Crystal & Symmetry & Case & Theory & Remark & Result & observed \\
\hline
Ca2PdIrIn & Pnma & - & DFT-r2SCAN & - & enthalpy of formation -0.64 eV atom⁻¹ & - \\
chalcocyanite (CuO$_4$S) & - & - & DFT-r2SCAN & - & average Bader volume of Cu 9.3 Å3; average Bader volume of S 3.5 Å3; average Bader volume of O 13.8 Å3 & - \\
AsCdKO$_4$ & #62 & - & a hybrid's calculation of manganese's light (HSE06 ΔSCF on r2SCAN+U's structure, scaled to measurement) & - & Mn²⁺ photoluminescence (PL) energy 1.945 eV & - \\
AgGaSc & #44 & - & DFT-r2SCAN & - & PDOS(E$_F$) of scandium 3d orbitals per eV per atom of Sc 0.78; PDOS(E$_F$) of silver 4d orbitals per eV per atom of Ag 0.049; PDOS(E$_F$) of gallium 4s orbitals per eV per atom of Ga 0.013; PDOS(E$_F$) of gallium 4p orbitals per eV per atom of Ga 0.13 & - \\
CdGaInO$_6$Si & #146 & - & DFT-HSE06 & - & theoretical energy band gap 3.67 eV & - \\
Hf$_5$InMn$_4$ & #123 & - & r2SCAN with spin–orbit coupling & - & MAE per unit volume 11.9 MJ/m³; anisotropy energy E$_{ani}$ 6.6 meV per magnetic atom & - \\
MgMnIr2 & P4/mmm & - & DFT-r2SCAN & - & shortest Mn–Ir distance 2.60 Å; shortest Mg–Ir distance 2.69 Å & - \\
BaBi$_{12}$Ir$_4$ & #204 & - & r2SCAN+rVV10 & - & electronic density of states at the Fermi level N(E$_F$) 0.41 per eV per atom & - \\
Fm-3m Al(111) on P4/mmm Ca3BN3(110) & - & - & r2SCAN+rVV10 with HSE06 band edges & this method failed a lab check: a barrier's change between two metals on one substrate & electron barrier height -0.0125 eV; hole barrier height 1.30 eV & - \\
Ag$_2$FeS$_4$Sn & #121 & - & DFT-r2SCAN & - & Ag 4d orbital occupancy per atom 9.8; occupied Ag 4d band centre relative to the VBM -3.64 eV; Fe 3d orbital occupancy per atom 6.4; occupied Fe 3d band centre relative to the VBM -3.13 eV; Sn 5s orbital occupancy per atom 1.2; occupied Sn 5s band centre relative to the VBM -9.02 eV & - \\
cubic Li(110) grown on cubic Cs$_2$ZrCl$_6$(110) & - & - & r2SCAN+rVV10 & this method failed a lab check: work of separation & ideal work of separation (W$_{sep}$) 0.34 J m-2 & - \\
titanite-type CaSi2O5 & C2/c & - & MS2 & - & cell parameter a 6.358 Å; cell length b 8.390 Å; c-axis lattice parameter 6.558 Å; β 113.41 deg & a = 6.342 Å (single crystal, single-crystal X-ray diffraction at room pressure, on the paper's own axes) \\
Ag3Ni on amorphous Al2O3 & - & - & r2SCAN with HSE06 band edges & a learned potential made the glass; doubtful & hole barrier height 4.20 eV & - \\
AgAuBa$_3$ & #2 & - & DFT-r2SCAN & - & silver electric field gradient (V$_{zz}$) 4.88 ×10²¹ V/m²; η of the EFG at Ag 0.12 & - \\
Mg3ZnO4 & Cmmm & O vacancy, site 4h at 0.25 0 0.5 & r2SCAN with HSE06 band edges & further charges may be stable & no. of unpaired electrons for defect charge +2 0.00; no. of unpaired electrons for defect charge +1 1; no. of unpaired electrons for defect charge 0 0.00 & - \\
C$_{10}$H$_9$BrClNO$_2$ & #4 & - & r2SCAN+rVV10 & - & shortest H–N distance 1.03 Å; shortest C–H distance 1.08 Å; shortest C–O distance 1.22 Å; minimum C–C interatomic distance 1.39 Å; shortest C–Cl distance 1.82 Å; shortest C–Br distance 1.90 Å & - \\
Al$_2$MgSe$_4$(100) & #82 & - & r2SCAN+rVV10 & - & surface ionisation energy 6.20 eV & - \\
GaRu$_5$Sc$_4$ & #123 & - & DFT-r2SCAN & - & PDOS(E$_F$) of scandium 3d orbitals per eV per atom of Sc 0.32; PDOS(E$_F$) of ruthenium 4d orbitals per eV per atom of Ru 1.15; PDOS(E$_F$) of gallium 4s orbitals per eV per atom of Ga 0.024; PDOS(E$_F$) of gallium 4p orbitals per eV per atom of Ga 0.16 & - \\
Ag3RuCl8 & R-3m & - & r2SCAN+rVV10 & - & shortest Ru–Cl distance 2.33 Å; shortest Ag–Cl distance 2.50 Å & - \\
BiO$_8$Pb$_2$U & #65 & - & DFT-r2SCAN & - & shortest U–O distance 2.05 Å; shortest Pb–O distance 2.21 Å; shortest Bi–O distance 2.29 Å & - \\
CaGeZn & #194 & holes in the valence band & r2SCAN with spin–orbit coupling & The undoped crystal's own electrons and holes change the coefficient by 10 μV/K or more up to 10²⁰ per cm³ at 300 K, up to 10²⁰ at 600 K and up to 10²⁰ at 900 K, and the second set's often at heavier doping and lower temperature too. Those values, of which some even have their sign reversed, hang on the overlap, and on giving electrons and holes the same relaxation time. r2SCAN can close a real gap. HSE06 gives these bands no gap & absolute Seebeck coefficient S(T = 300 K) at doping level N = 1e+18 cm⁻³ -25 μV/K; absolute Seebeck coefficient S(T = 300 K) at doping level N = 1e+19 cm⁻³ -23 μV/K; absolute Seebeck coefficient S(T = 300 K) at doping level N = 1e+21 cm⁻³ 12 μV/K & - \\
h-BN & #194 & defect pair of antisite nitrogen on the boron sublattice and a magnesium-for-boron substitution & DFT-r2SCAN & - & complex binding energy for Mg$_{B}^{+}$ + N$_{B}^{+}$ ⇌ (Mg$_{B}$–N$_{B}$)$^{2+}$ (isolated defects minus complex) 1.30 eV; complex binding energy for Mg$_{B}^{0}$ + N$_{B}^{+}$ ⇌ (Mg$_{B}$–N$_{B}$)$^{+}$ (isolated defects minus complex) 1.93 eV; complex binding energy for Mg$_{B}^{-}$ + N$_{B}^{+}$ ⇌ (Mg$_{B}$–N$_{B}$)$^{0}$ (isolated defects minus complex) 2.01 eV; complex binding energy for Mg$_{B}^{-}$ + N$_{B}^{0}$ ⇌ (Mg$_{B}$–N$_{B}$)$^{-}$ (isolated defects minus complex) 0.54 eV & - \\
Rh$_4$RuTi$_5$ & #123 & - & optB88-vdW & - & density of states N(E) averaged over approximately E$_F$ ± 0.2 eV 1.270 states/eV per atom & - \\
Mg4TiAu5 & Pmmm & - & DFT-r2SCAN & - & theoretical energy band gap 0.00 eV & - \\